First-principles data

compound  space group  system  functional  share of the lattice thermal conductivity that is tunnelling between modes at 300 K by the Boltzmann equation in a learned potential [%]  share of the heat-carrying phonons' scattering that is by four-phonon collisions at 300 K by the Boltzmann equation in a learned potential [%]  free path beyond which half of the heat is carried at 300 K by the Boltzmann equation in a learned potential [nm]  lattice thermal conductivity along a at 300 K by the Boltzmann equation in a learned potential [W/(m K)]  lattice thermal conductivity along b at 300 K by the Boltzmann equation in a learned potential [W/(m K)]  lattice thermal conductivity along c at 300 K by the Boltzmann equation in a learned potential [W/(m K)]  expt.
AgScSe2  P-3m1  temperature: 300  Boltzmann equation in PET-MAD, on a structure that the potential relaxed and DFT didn't  15.00  24.0  2.0  1.33  1.33  0.72  -
CaPt3O6  Cmmm  temperature: 300  Boltzmann equation in PET-MAD, on a structure that the potential relaxed and DFT didn't  0.49  3.9  168.0  45.62  34.22  53.83  -
LuBiSc2Mo2O12  P2/c  temperature: 300  Boltzmann equation in PET-MAD, on a structure that the potential relaxed and DFT didn't  45.81  6.2  2.8  1.58  1.25  1.74  -
LiMgTa2O4F  P-6c2  temperature: 300  Boltzmann equation in PET-MAD, on a structure that the potential relaxed and DFT didn't  4.09  5.7  41.2  18.79  18.79  4.04  -
In3AlBi4  P-43m  temperature: 300  Boltzmann equation in PET-MAD, on a structure that the potential relaxed and DFT didn't  0.92  40.7  627.5  10.37  10.37  10.37  -
SmCu3FeHfTi2O12  P-1  temperature: 300  Boltzmann equation in PET-OMat, on a structure that the potential relaxed and DFT didn't  34.37  13.4  3.2  2.37  2.30  2.29  -
MgCd2As2O8  P2_1/c  temperature: 300  Boltzmann equation in PET-MAD, on a structure that the potential relaxed and DFT didn't  50.88  17.8  4.1  0.87  1.06  1.27  -
Cu2Al4Si3As8Te  P1  temperature: 300  Boltzmann equation in PET-MAD, on a structure that the potential relaxed and DFT didn't  0.99  9.1  275.1  12.32  15.17  14.13  -
sulvanite-type copper tantalum telluride  -  temperature: 300  Boltzmann equation in PET-MAD, on a structure that the potential relaxed and DFT didn't  1.02  16.9  116.0  5.79  5.79  5.79  -
lead molybdenum oxide (PbMoO4)  P2_1/c  temperature: 300  Boltzmann equation in PET-MAD, on a structure that the potential relaxed and DFT didn't  66.64  13.8  0.8  0.47  0.78  0.66  PbMoO4 (I41/a): thermal conductivity = 1.5 W/(m K) (295 K, quoted from Pinnow et al.), thermal conductivity = 1.5 W/(m K) (along c)
dilithium cuprate (Li2CuO2)  Immm  temperature: 300  Boltzmann equation in PET-MAD, on a structure that the potential relaxed and DFT didn't  2.37  6.8  23.5  11.64  19.85  13.04  -
Ba3Hf2O7  I4/mmm  temperature: 300  Boltzmann equation in PET-MAD, on a structure that the potential relaxed and DFT didn't  8.93  9.4  13.5  5.57  5.57  2.95  -
RbBiS2  C2/c  temperature: 300  Boltzmann equation in PET-MAD, on a structure that the potential relaxed and DFT didn't  13.41  13.5  10.1  0.76  0.55  1.31  -